First-principles data

## AlSbO4 in Cmmm
DFT (r2SCAN) results
electronic permittivity: 3.68
ionic permittivity: 6.67
refractive index: 1.92
birefringence: 0.130
reflectance below the gap: 0.099
electronic polarisability: 6.90 Å³ per formula unit

## Cd4BeSe5 in I-4
r2SCAN and r2SCAN+rVV10 results
electronic permittivity: 6.37
ionic permittivity: 3.38
refractive index: 2.52
birefringence: 0.011
reflectance below the gap: 0.187
electronic polarisability: 39.2 Å³ per formula unit

## Li3IrH6 in Pnma
DFT (r2SCAN) results
remark: has imaginary modes
electronic permittivity: 3.74
refractive index: 1.93
birefringence: 0.069
reflectance below the gap: 0.101
electronic polarisability: 9.72 Å³ per formula unit
highest polar longitudinal frequency: 2234 cm-1

## LaPd2F8 in C2/m
r2SCAN and HSE06 results
remark: has imaginary modes
electronic permittivity: 3.11
refractive index: 1.76
birefringence: 0.220
reflectance below the gap: 0.076
electronic polarisability: 16.1 Å³ per formula unit
highest polar longitudinal frequency: 654 cm-1

## BaBPO5 in P3221
hybrid DFT (HSE06) results
electronic permittivity: 2.69
refractive index: 1.64
birefringence: 0.031
reflectance below the gap: 0.059
electronic polarisability: 8.86 Å³ per formula unit

## Ba4TeS3 in Cmmm
r2SCAN and r2SCAN+rVV10 results
electronic permittivity: 4.71
ionic permittivity: 8.93
refractive index: 2.17
birefringence: 0.009
reflectance below the gap: 0.136
electronic polarisability: 37.2 Å³ per formula unit

## Cd4SeS3 in Pmn21
r2SCAN and r2SCAN+rVV10 results
electronic permittivity: 5.63
ionic permittivity: 3.35
refractive index: 2.37
birefringence: 0.019
reflectance below the gap: 0.166
electronic polarisability: 29.9 Å³ per formula unit
measured: CdSe0.25S0.75 (alloy, P63mc): refractive index = 2.32 (film, transmission)

## KGe3TaO9 in P-6c2
hybrid DFT (HSE06) results
electronic permittivity: 2.87
refractive index: 1.70
birefringence: 0.071
reflectance below the gap: 0.067
electronic polarisability: 19.8 Å³ per formula unit